Calculated properties

PET-OMAD-S (machine-learned potential) run on Heusler LiIrGa₂, external pressure of 3 GPa finished: cell volume per atom = 13.3 Å3/atom [experiment: LiIrGa2 (Fm-3m) at ambient pressure: volume 13.53 Å³/atom (diffraction)]
DFT-PBEsol run on AlB2-type ZrB₂ finished: cell volume per atom = 10.1 Å3/atom [experiment: volume 10.18 Å³/atom (diffraction)]
DFT-PBEsol run on wurtzite ZnSe [#186] finished: cell volume per atom = 22.4 Å3/atom [experiment: volume 22.39 Å³/atom (diffraction)]
DFT-PBEsol run on fluorite-type NiSi₂, external pressure of 8 GPa finished: cell volume per atom = 12.5 Å3/atom [experiment: NiSi2 (Fm-3m) at ambient pressure: volume 13.17 Å³/atom (diffraction)]
DFT-r2SCAN run on LiMg3Au4Ge4 [I-42m], no spin finished: cell volume per atom = 19.4 Å3/atom
r2SCAN+D3(BJ) run on CsMgF₃ [#221] finished: cell volume per atom = 14.6 Å3/atom
DFT-r2SCAN run on CaNbO₃(OH) [#4] finished: cell volume per atom = 11.6 Å3/atom
DFT-PBE run on thenardite (Na₂SO₄) finished: cell volume per atom = 13.2 Å3/atom [experiment: volume 12.67 Å³/atom (diffraction)]
CHGNet 0.3.0+D3(BJ) (machine-learned potential) run on CaMg₂N₂ [#164] finished: cell volume per atom = 12.9 Å3/atom
DFT-PBEsol run on MgTiB₄ [#47] finished: cell volume per atom = 8.8 Å3/atom
DFT-r2SCAN run on Rh₂S₃ [#11] finished: cell volume per atom = 17.7 Å3/atom [experiment: Rh2S3 (Pbcn): volume 15.54 Å³/atom (diffraction)]
DFT-r2SCAN run on TaNbN [#156] finished: cell volume per atom = 13.5 Å3/atom
DFT-r2SCAN run on K₄Cu₂Fe₄O₉ [#5] finished: cell volume per atom = 16.8 Å3/atom
r2SCAN+rVV10 run on U3Os3Sb4 [I-42d] finished: cell volume per atom = 22.2 Å3/atom
DFT-r2SCAN run on Li2Ca [P63/mmc] finished: cell volume per atom = 29.0 Å3/atom [experiment: Li2Ca (Fd-3m): volume 28.94 Å³/atom (diffraction)]
DFT-r2SCAN run on Ti4VS5 [P-6m2] finished: cell volume per atom = 14.8 Å3/atom
DFT-r2SCAN run on CsTaO3 [Cmcm] finished: cell volume per atom = 21.7 Å3/atom
DFT-r2SCAN run on YRhSi₂ [#71] finished: cell volume per atom = 17.6 Å3/atom
PET-MAD-S 1.6 (machine-learned potential) run on alpha-Ti finished: cell volume per atom = 17.4 Å3/atom [experiment: volume 17.66 Å³/atom (diffraction)]
DFT-r2SCAN run on TcSi [Pm-3m] finished: cell volume per atom = 12.8 Å3/atom
DFT-r2SCAN run on CeIrAl₄Si₂ [#123] finished: cell volume per atom = 18.0 Å3/atom
DFT (LDA) run on Ti₂CN [#166] finished: cell volume per atom = 9.4 Å3/atom
DFT-PBEsol run on C54 TiSi₂, +1% biaxial strain parallel to (001) finished: cell volume per atom = 14.0 Å3/atom [experiment: unstrained TiSi2 (Fddd): volume 14.14 Å³/atom (diffraction)]
DFT-r2SCAN run on V₂BC [#63] finished: cell volume per atom = 9.1 Å3/atom
DFT-PBEsol run on Ti₃BPb [#221] finished: cell volume per atom = 15.9 Å3/atom
DFT-r2SCAN run on ScAlN2 [R-3m] finished: cell volume per atom = 9.8 Å3/atom
DFT (LDA) run on Au₂CuAl [#119] finished: cell volume per atom = 14.6 Å3/atom
DFT-r2SCAN run on MnIr₂Ga₄ [#166] finished: cell volume per atom = 15.1 Å3/atom
r2SCAN+rVV10 run on Li₆Ca₅In₄Br₂₀ [#147] finished: cell volume per atom = 30.5 Å3/atom
r2SCAN+rVV10 run on LiBiSb₂ [#65] finished: cell volume per atom = 26.4 Å3/atom
vdW-DF-cx run on Al₂TaRu₃ [#123] finished: cell volume per atom = 14.1 Å3/atom
r2SCAN0 run on AlPO₄ [#9] finished: cell volume per atom = 13.9 Å3/atom [experiment: AlPO4 (P3121): volume 12.86 Å³/atom (diffraction)]